First-principles data

CsNdTe2 (P63/mmc)
functional: vdW-DF-cx
volume: 40.1 Å^3/atom
lab value: CsNdTe2 (R-3m): volume = 40.78 Å³/atom (diffraction)

orthorhombic Ba5Al2As6 (Pbam)
functional: r2SCAN+rVV10
electron effective mass m*: 0.42 m₀

orthorhombic V5Ru (Cmmm)
functional: r²SCAN
remark: metallic, and in good metals electrons carry most of the heat
electronic contribution to the thermal conductivity at 300 K (Wiedemann–Franz law): 47 W/(m·K)
Pugh ratio (K/G): 3.64
longitudinal wave velocity: 6.38 km s⁻¹
shear-wave speed cs: 2.86 km s⁻¹
average sound velocity: 3.23 km s⁻¹
Debye temperature: 407 K
κ_min: 1.2 W/(m·K)

cubic Ga4AsP3 (P-43m), arsenic vacancy defect, in the growth environment that most promotes this defect
functional: r2SCAN with HSE06 band edges
remark: further charges may be stable
ΔHf (EF = E_VBM + Eg/2): 2.88 eV

monoclinic Na4SrGe2Se6 (C2)
functional: r2SCAN+rVV10
mean Bader basin volume V_Bader of Na: 9.8 Å³
mean Bader basin volume V_Bader of Sr: 19.9 Å³
mean Bader basin volume V_Bader of Ge: 16.4 Å³
mean Bader basin volume V_Bader of Se: 40.1 Å³

monoclinic Co5Ru (Cm)
functional: r²SCAN
average net Bader charge per Co atom: 0.06 e
average net Bader charge per Ru atom: -0.29 e

cubic KBaYWO6 (F-43m)
functional: PET-OMAD-S (machine-learned potential)
lowest q = 0 optical phonon frequency ν_opt (minus sign if imaginary): 43.67 cm-1

monoclinic iron(III) arsenate
functional: r2SCAN+U shifted to the HSE06 gap
refractive index n (λ → ∞): 1.90
high-frequency dielectric constant: 3.60
RI at 589 nm: 1.95
birefringence Δn at long wavelengths: 0.025
589 nm birefringence: 0.030
Abbe number (νd): 22

orthorhombic CaPdAl2 (Cmcm)
functional: r²SCAN
color coordinate L*: 75
a*: 4
b* coordinate in CIELAB colour space: 0.00
CIELAB chroma: 4

monoclinic Sb2SeS2 (C2/m)
functional: r2SCAN + SOC
remark: The undoped crystal's own electrons and holes change the coefficient by 10 μV/K or more up to 10¹⁸ per cm³ at 900 K, and the second set's often at heavier doping and lower temperature too. Those values hang on the gap, and on giving electrons and holes the same relaxation time. r2SCAN usually makes a gap too narrow. HSE06 gives these bands a gap of 1.36 eV
Seebeck coefficient along the most conductive principal axis at 600 K without doping: -359 uV/K
Seebeck coefficient along the most conductive principal axis at 900 K without doping: -282 uV/K
Seebeck coefficient S of the undoped material at 600 K along the axis of second-highest conductivity: -177 uV/K
Seebeck coefficient S of the undoped material at 900 K along the axis of second-highest conductivity: -186 uV/K
intrinsic Seebeck coefficient along the least conductive principal axis at 600 K: -577 uV/K
intrinsic Seebeck coefficient along the least conductive principal axis at 900 K: -353 uV/K

tetragonal Cu2MnSiTe4 (I-42m), 300 K
functional: r2SCAN+rVV10
force from third-order IFCs as % of that from second-order IFCs at classical thermal displacements: 21
100 × τ_4ph⁻¹/τ_total⁻¹ for heat-carrying modes: 17
percentage contribution of tunneling to thermal conductivity: 1

orthorhombic Ba2As2S5 (Pca2_1), (100) surface, S (out of AsS) termination above As (out of AsS) and S
functional: r2SCAN+rVV10
surface energy: 0.55 J/m²